compound, space group, system, method, remark, result, experimental value
skutterudite CeOs4P12, -, -, vdW-DF3-opt2, -, lattice parameter a 8.099 Å, "a = 8.063 Å (filled skutterudite, LaFe4P12 type)"
Te1 Tl2, "C2/c, no. 15", -, PBE+D3, -, lattice parameter a 15.774 Å; lattice constant b 8.980 Å; c 31.248 Å; beta 100.56 degrees, -
hP12-WB2, "P63/mmc, no. 194", "Ga_W defect, 1 out of 16", r²SCAN, -, lattice parameter a 3.004 Å; c 14.05 Å; avg. dopant–NN distance (10 neighbors) 2.416 Å; volumetric strain based on volume per atom 0.191 %, -
Pd1 Pt5 S12, "C2/m, no. 12", +0.8% axial strain in the [100] direction, r²SCAN+D3(BJ), -, lattice parameter a 6.169 Å; lattice constant b 10.58 Å; c 10.76 Å; D_calc 7.072 g cm⁻³; ⟨dNN⟩ 2.385 Å; shortest Pd–neighbor distance in the first coordination shell 2.389 Å, -
Ca3 La1 Se4, "Cmmm, no. 65", -, r²SCAN, -, lattice parameter a 8.483 Å; lattice constant b 11.97 Å; c 4.215 Å; D_calc 4.461 g cm⁻³; ⟨dNN⟩ 2.972 Å; shortest La–neighbor distance in the first coordination shell 3.024 Å, -
Se2 Te1 Zn3, "I-4m2, no. 119", -, HSE, -, lattice parameter a 4.144 Å; c 17.50 Å; D_calc 5.324 g cm⁻³; ⟨dNN⟩ 2.513 Å; minimum interatomic distance 2.490 Å, -
chalcopyrite AgInS2, "I-42d, no. 122", "Ru_In defect, 1 out of 8", r²SCAN, -, lattice parameter a 5.863 Å; c 11.23 Å; avg. dopant–NN distance (4 neighbors) 2.258 Å; volumetric strain based on volume per atom -1.977 %, -
Pd1 Sn5, "Fmmm, no. 69", "Co_Pd defect, 1 out of 4", r²SCAN, -, lattice parameter a 9.268 Å; lattice constant b 9.237 Å; c 14.12 Å; avg. dopant–NN distance (8 neighbors) 2.693 Å; volumetric strain based on volume per atom -0.854 %, -
Ru2Al3, I4/mmm, "Au substituting for Al (next to 6 Al and 8 Ru), 1 in 15", r²SCAN, -, lattice parameter a 3.094 Å; c 14.32 Å; avg. dopant–NN distance (14 neighbors) 2.823 Å; volumetric strain based on volume per atom 1.397 %, -
InAlNSb, P3m1, -, r²SCAN, -, lattice parameter a 3.914 Å; c 6.521 Å; D_calc 5.327 g cm⁻³; ⟨dNN⟩ 2.158 Å; minimum interatomic distance 1.858 Å, -
Fr1 Hg1 Li1 Se2, "I-4m2, no. 119", "Cl_Se defect, 1 out of 10", r²SCAN, -, lattice parameter a 4.508 Å; c 14.98 Å; avg. dopant–NN distance (4 neighbors) 2.875 Å; volumetric strain based on volume per atom 2.820 %, -
O29 W10, "P2/m, no. 10", -, vdW-DF2, -, lattice parameter a 12.323 Å; lattice constant b 3.854 Å; c 24.214 Å; beta 94.38 degrees, "a = 12.08, b = 3.782, c = 23.62 Å (polycrystal, powder X-ray diffraction, on the paper's own axes)"
BeMgZn2S4, P-42m, -, r²SCAN, -, lattice parameter a 5.361 Å; c 5.261 Å; D_calc 3.211 g cm⁻³; ⟨dNN⟩ 2.232 Å; shortest S–neighbor distance in the first coordination shell 2.153 Å; longest S bond length in the first coordination shell 2.409 Å, -
Hf1 S4 Sn1, "P3m1, no. 156", +4.5% axial strain in the [1-100] direction, HSE06+D3, -, lattice parameter a 3.749 Å; c 12.04 Å; D_calc 4.952 g cm⁻³; ⟨dNN⟩ 2.541 Å; shortest S–neighbor distance in the first coordination shell 2.536 Å; longest S bond length in the first coordination shell 2.622 Å, -
Cs2Cd3Te4, Ibam, -, DFT-LDA, -, lattice parameter a 6.570 Å; lattice constant b 12.909 Å; c 14.993 Å, "a = 6.667, b = 13.01, c = 15.39 Å (diffraction, on the paper's own axes)"
Nb2 Ti1, "Cmcm, no. 63", -, r²SCAN, -, lattice parameter a 3.342 Å; lattice constant b 13.09 Å; c 4.841 Å; D_calc 7.327 g cm⁻³; ⟨dNN⟩ 2.712 Å, -
N3 Ti2 W2, "I4/mmm, no. 139", -, r²SCAN, -, lattice parameter a 4.249 Å; c 8.318 Å; D_calc 11.18 g cm⁻³; ⟨dNN⟩ 2.099 Å, -
Al3 As3 In5 P5, "P3m1, no. 156", -, r²SCAN, -, lattice parameter a 4.102 Å; c 27.07 Å; D_calc 4.356 g cm⁻³; ⟨dNN⟩ 2.490 Å, -
SrCd2Hg6, Immm, -, GGA-PBEsol, "doubtful: the k-mesh, or the interpolation on it, may be too coarse", lattice parameter a 3.820 Å; lattice constant b 8.322 Å; c 13.97 Å, -
La1 Rh4 Sb3 Sr2, "P-4m2, no. 115", -, r²SCAN, -, lattice parameter a 4.601 Å; c 10.99 Å, -
Al1 As1 In2 P2, "Cm, no. 8", -, r²SCAN, -, lattice parameter a 15.30 Å; lattice constant b 4.097 Å; c 9.789 Å, -
Al8 Cu3 Ni1 Ru4, "Amm2, no. 38", -, r²SCAN, -, lattice parameter a 3.002 Å; lattice constant b 5.843 Å; c 23.68 Å; D_calc 6.951 g cm⁻³; ⟨dNN⟩ 2.537 Å; shortest Ru–neighbor distance in the first coordination shell 2.513 Å, -
Mn1 Pt3 Sb8, "R-3, no. 148", -, GGA-PBEsol, not the ground state, lattice parameter a 9.143 Å; c 11.13 Å, -
Mo4 Ta3 Ti1, "P4/mmm, no. 123", "Zr_Ta defect (site 2 of 3), 1 out of 12", r²SCAN, -, lattice parameter a 4.537 Å; c 6.422 Å; avg. dopant–NN distance (8 neighbors) 2.814 Å; volumetric strain based on volume per atom 0.671 %, -
Au4 Si1, -, "thin film exposing the (110) face, slab thickness of about 8 Å", GGA-PBEsol, -, lattice parameter a 5.527 Å; lattice constant b 7.966 Å; ⟨dNN⟩ 2.422 Å; separation of the outermost nuclei along the surface normal 6.820 Å, -
delafossite AgInO2, "R-3m, no. 166", -2.4% axial strain in the [1-100] direction, HSE, -, lattice parameter a 3.244 Å; c 18.97 Å; D_calc 7.226 g cm⁻³; ⟨dNN⟩ 2.102 Å; shortest In–neighbor distance in the first coordination shell 2.155 Å; longest In bond length in the first coordination shell 2.183 Å, "unstrained AgInO2 (3-layer polytype, R-3m): a = 3.276, c = 18.875 Å (powder X-ray diffraction)"
wurtz-stannite Cu2CdSiS4, -, -0.75% axial strain in the [010] direction, r²SCAN, -, lattice parameter a 7.636 Å; lattice constant b 6.392 Å; c 6.247 Å; D_calc 4.312 g cm⁻³; ⟨dNN⟩ 2.229 Å; shortest Cu–neighbor distance in the first coordination shell 2.290 Å, "Cu2CdSiS4 (Pmn21): a = 7.609, b = 6.481, c = 6.249 Å (single crystal, 296 K, single-crystal XRD, on the paper's own axes); unstrained Cu2CdSiS4 (orthorhombic, Pmn21): density = 4.27 g/cm³ (X-ray density)"
Mg1 Te4 Zn3, "Pmm2, no. 25", -, r²SCAN, -, lattice parameter a 4.376 Å; lattice constant b 8.782 Å; c 6.211 Å; D_calc 5.085 g cm⁻³; ⟨dNN⟩ 2.667 Å, -
Cu2 Gd1 O4, "I41/a, no. 88", -, GGA-PBEsol, -, lattice parameter a 5.662 Å; c 9.575 Å; D_calc 7.539 g cm⁻³; ⟨dNN⟩ 1.946 Å, -
Bi1 Cu1 In2, "R3m, no. 160", at 1.5 GPa, r²SCAN, -, lattice parameter a 4.349 Å; c 17.65 Å; D_calc 8.653 g cm⁻³; ⟨dNN⟩ 2.725 Å; shortest Bi–neighbor distance in the first coordination shell 2.792 Å; longest Bi bond length in the first coordination shell 3.188 Å, -
C4 Hg1 N4 S4 Zn1, "P1, no. 1", -, r²SCAN, -, lattice parameter a 4.592 Å; lattice constant b 8.196 Å; c 8.196 Å, -
Ir1 Nb1 Ni1 Zn1, "I-4m2, no. 119", "Pt_Ni defect, 1 out of 8", r²SCAN, -, lattice parameter a 3.913 Å; c 7.350 Å; avg. dopant–NN distance (12 neighbors) 2.746 Å; volumetric strain based on volume per atom 1.103 %, -